Simulation summary

compound & symmetry & system & method & mean atomic volume [Å³ per atom] & expt. \\
\hline
ordered ZnSe0.8Te0.2 & I-4m2 & -1% biaxial strain in the (100) plane & PBEsol & 23.1 & - \\
SiSe2 & C2/c & - & SevenNet-0+D3(BJ) (machine-learned potential) & 26.6 & SiSe2 (Ibam): volume 28.25 Å³/atom (diffraction) \\
Nb2CAs MAX phase & P63/mmc & - & r2SCAN & 14.4 & - \\
K2Ti4O9 & C2/m & at 12 GPa & HSE06 & 11.8 & - \\
Mg5CdTe6 & P31m & - & optPBE-vdW & 34.8 & - \\
Rh4As4SO3 & Cm & - & PBEsol & 14.3 & - \\
orthorhombic perovskite YInO3 & - & at 1.5 GPa & HISS+SOC & 12.6 & YInO3 (P63cm) at ambient pressure: volume 13.86 Å³/atom (diffraction) \\
CsTlUTe3 & P21/m & - & r²SCAN+rVV10 & 40.0 & - \\
GdCuO3 & R-3c & - & PBEsol+U & 10.7 & - \\
TiMo3CN3 & Pm-3m & - & HSE06 & 9.8 & - \\
Tl-2212 (Ba2CaCu2Tl2O8) & - & - & r2SCAN & 14.8 & volume 14.52 Å³/atom (diffraction) \\
zinc-blende GaN & F-43m & no spin & r2SCAN & 11.4 & GaN (P63mc): volume 11.52 Å³/atom (diffraction) \\
TiPtCu2 & I4/mmm & - & r2SCAN & 13.6 & - \\
tetragonal SiS2 & I-42d & -1.5% uniaxial strain along [001] & PET-MAD-S 1.6 (machine-learned potential) & 22.4 & unstrained SiS2 (I-42d): volume 21.34 Å³/atom (diffraction) \\
siliceous ferrierite (SiO2) & Immm & - & r2SCAN & 18.8 & SiO2 (P3221): volume 12.55 Å³/atom (diffraction) \\
Ba2N2F & C2/c & - & HSE06 & 20.1 & - \\
Hf5AgSn3 & P63/mcm & - & r2SCAN & 20.9 & - \\
A15 V3Sn & - & -1.5% uniaxial strain along [110] & PBEsol & 14.7 & unstrained V3Sn (Pm-3n): volume 15.39 Å³/atom (diffraction) \\
Ta3B1.5Ga0.5 & P4/mbm & random alloy & r2SCAN & 13.5 & - \\
Sr2MnInS5 & Cmc21 & - & r2SCAN & 23.8 & - \\
BaMg6Tl2 & P4/mmm & - & r2SCAN & 27.0 & - \\
Mg2Sc2Cu & I4/mmm & - & r2SCAN & 20.7 & - \\
BiMg2O4 & C2/m & - & r2SCAN & 14.2 & - \\
CrWO3 & R-3c & - & PET-OMat-S (machine-learned potential) & 12.2 & - \\